Formula  Space group  System  Theory  Average volume per atom [Å³/atom]  experimental value
CsH (caesium hydride)  #221  biaxial ε∥ = +2%, (111) plane  DFT (r2SCAN)  28  unstrained CsH (Fm-3m): volume = 32.40 Å³/atom (diffraction)